First-principles data

Calculations on Cr$_5$P$_3$ [I4/mcm, No. 140] with r²SCAN yield a largest sphere-integrated spin magnetic moment of 2.12 μB, an average spin splitting within 1 eV below the valence band maximum of 0.025 eV, an average spin splitting in the lowest 1 eV of unoccupied states of 0.022 eV and a maximum current spin polarization of 0.0 %.
With HSE06, we obtain for the (100) TlSe-type In$_{0.5}$Ga$_{0.5}$Te surface (slab thickness = 12.4 Å) a calculated electronic band gap of 0.58 eV.
With r2SCAN+rVV10, we obtain for Ba2La4Bi3N2 [I4/mmm] an interband imaginary permittivity ε″ at 0.5 eV of 4.4, an interband imaginary permittivity ε″ at 0.75 eV of 1.3, an interband imaginary permittivity ε″ at 1 eV of 1.8, an interband imaginary permittivity ε″ at 1.25 eV of 6.1, an interband imaginary permittivity ε″ at 1.5 eV of 6.2 and an interband imaginary permittivity ε″ at 2 eV of 5.4.
With r²SCAN, we obtain for chalcopyrite ZnSiAs$_2$ a static dielectric constant of 12.6.
Calculations on BaYCa$_2$Pt [P4/mmm, No. 123] with r2SCAN-L yield a heat of formation of -0.46 eV atom⁻¹.
Calculations on Sn2O(CN2) [Pccn] with r²SCAN yield a magnitude of C$_Q$(O) of 1.25 MHz, a frequency of the uppermost O NQR line of 0.336 MHz, a main component V$_{zz}$ of the EFG tensor at N of -2.80 ×10²¹ V/m², an asymmetry parameter of the electric field gradient at N of 0.39, a magnitude of C$_Q$(N) of 1.38 MHz and a frequency of the uppermost N NQR line of 1.17 MHz.
With r²SCAN, we obtain for Ba$_2$RhCuZn$_6$ [Fm$\bar{3}$m, No. 225] a main component V$_{zz}$ of the EFG tensor at Ba of 0.00 ×10²¹ V/m², a main component V$_{zz}$ of the EFG tensor at Rh of 0.00 ×10²¹ V/m², a main component V$_{zz}$ of the EFG tensor at Cu of 0.00 ×10²¹ V/m², a main component V$_{zz}$ of the EFG tensor at Zn of -12.1 ×10²¹ V/m², an asymmetry parameter of the electric field gradient at Zn of 0.00 and a magnitude of C$_Q$(Zn) of 35.6 MHz.
Calculations on the (112) WMo$_2$Ni$_3$Pd$_3$ surface [Pmmn, No. 59] (non-spin-polarized) with r²SCAN yield a surface formation energy of 2.29 J m-2.
With r²SCAN, we obtain for ZnSe$_2$O$_5$ [Pbcn, No. 60] an ion-clamped dielectric constant of 3.88, an ε$_{ionic}$ of 7.44, an index of refraction of 1.97, a birefringence magnitude of 0.038, a sub-gap reflectivity R of 0.107 and an electronic polarisability of 12.6 Å³ per formula unit.
Calculations on V$_5$Mo$_7$ [C2/m, No. 12] with r²SCAN yield a stiffness matrix element C$_{44}$ of 60.7 GPa, a stiffness matrix element C$_{55}$ of 137 GPa, a stiffness matrix element C$_{66}$ of 74.1 GPa, a stiffness matrix element C$_{15}$ of -1.0 GPa, a stiffness matrix element C$_{25}$ of 3.7 GPa and a stiffness matrix element C$_{35}$ of -1.1 GPa.
Calculations on Sr$_3$Ga$_2$Sb$_4$ [C2/c, No. 15] (T = 300 K) with r2SCAN+rVV10 yield a third- to second-order force ratio F$_3$/F$_2$ in percent at classical thermal displacements of 21, a 100 × τ$_{4ph}$⁻¹/τ$_{total}$⁻¹ for heat-carrying modes of 10 and a Wigner coherence term as a percentage of total κ$_L$ of 13.
With r²SCAN, we obtain for BaCa$_2$(AsO$_4$)$_2$ [R$\bar{3}$, No. 148] a stiffness matrix element C$_{11}$ of 139 GPa, a stiffness matrix element C$_{12}$ of 71.1 GPa, a stiffness matrix element C$_{13}$ of 57.5 GPa, a stiffness matrix element C$_{33}$ of 143 GPa, a stiffness matrix element C$_{44}$ of 50.2 GPa and a stiffness matrix element C$_{14}$ of -19.4 GPa.
With r2SCAN with HSE06 band edges, we obtain for zirconium at the erbium position in K$_4$Er$_3$ScO$_8$ [R$\bar{3}$m, No. 166] (remark: further charges may be stable) a ZPL position for hole capture by a center of charge 0 of 4.61 eV, a relaxation energy for hole capture in charge state 0 of 1.10 eV, a mean phonon energy E$_{ph}$ for capture of a hole by the 0 charge state of 61 meV, a S (Huang–Rhys, lower bound) for h⁺ capture at q = 0 of 17.8, a classical barrier for nonradiative hole capture in charge state 0 of 2.82 eV and an emission peak energy for radiative hole capture in charge state 0 of 3.52 eV.
With r²SCAN, we obtain for Ta$_2$FeCoPt$_4$ [Cmmm, No. 65] (in the Ta$_2$FeCoNi$_4$ lattice) a min. optical phonon freq. at Γ (imag. as negative) of 99.11 cm⁻¹.
With r2SCAN+rVV10, we obtain for SrAgBiS$_3$ [P2$_1$/m, No. 11] an electron DOS effective mass of 0.87 m_e, an effective density of states in the conduction band at 300 K of 2e+19 per cm³, an E$_{CB2}$ − E$_{CB1}$ of 0.45 eV, an effective mass (holes) of 1.4 m_e, a valence-band density-of-states effective mass of 3.5 m_e and a VB effective density of states at 300 K of 1.7e+20 per cm³.
Calculations on hydrogen in an interstitial position in ZnIn$_2$Te$_3$Se [P1, No. 1] with r2SCAN+rVV10 with HSE06 band edges yield a (+1/−1) defect level above the top of the valence band of 1.14 eV and a (+1/−1) defect level below the bottom of the conduction band of 0.50 eV.
With r2SCAN+rVV10, we obtain for C18H9BBrF2N3 [P-1] an E$_{hull}$ of 266 meV/atom, a cohesive energy per atom of 5.62 eV atom⁻¹ and a mass density of 1.86 g/cm^3.
With r²SCAN, we obtain for SrSiN$_2$ [P2$_1$/c, No. 14] an average longitudinal optical (LO) phonon energy of 54 meV.
Calculations on the interface of gallium arsenide with In$_{0.375}$Ga$_{0.625}$As$_{0.25}$P$_{0.75}$, (001) orientation, at the in-plane lattice constant of GaAs with HSE06+SOC yield a conduction band offset E$_c$(In$_{0.375}$Ga$_{0.625}$As$_{0.25}$P$_{0.75}$) − E$_c$(GaAs) of 0.089 eV, a valence band offset E$_v$(GaAs) − E$_v$(In$_{0.375}$Ga$_{0.625}$As$_{0.25}$P$_{0.75}$) of 0.304 eV, a calculated energy gap of GaAs of 1.304 eV and a calculated energy gap of In$_{0.375}$Ga$_{0.625}$As$_{0.25}$P$_{0.75}$ of 1.698 eV.
With r²SCAN, we obtain for ZrVB$_2$ [Amm2, No. 38] a K$_0$ of 200 GPa.
Calculations on Cr3(PO4)2 [P21/c] with r2SCAN+U and PBEsol+U yield an ion-clamped dielectric constant of 3.53, an ε$_{ionic}$ of 3.97, an index of refraction of 1.88, a birefringence magnitude of 0.049, a sub-gap reflectivity R of 0.093 and an electronic polarisability of 16.7 Å³ per formula unit.
Calculations on RuS$_2$ [Pnnm, No. 58] with r²SCAN yield a stiffness matrix element C$_{44}$ of 83.6 GPa, a stiffness matrix element C$_{55}$ of 146 GPa and a stiffness matrix element C$_{66}$ of 132 GPa.
With r²SCAN, we obtain for Zr$_3$Ta [Pmmn, No. 59] a CIELAB lightness of 78, a CIE a* of 3, a b* coordinate in CIELAB colour space of 0.00 and a C* of 3.
With HSE06, we obtain for rock-salt HgTe [Fm-3m] (at 2 GPa) a mean atomic volume of 27.1 Å³ per atom. When HgTe (F-43m) at ambient pressure is measured, the volume is 33.70 Å³/atom (diffraction).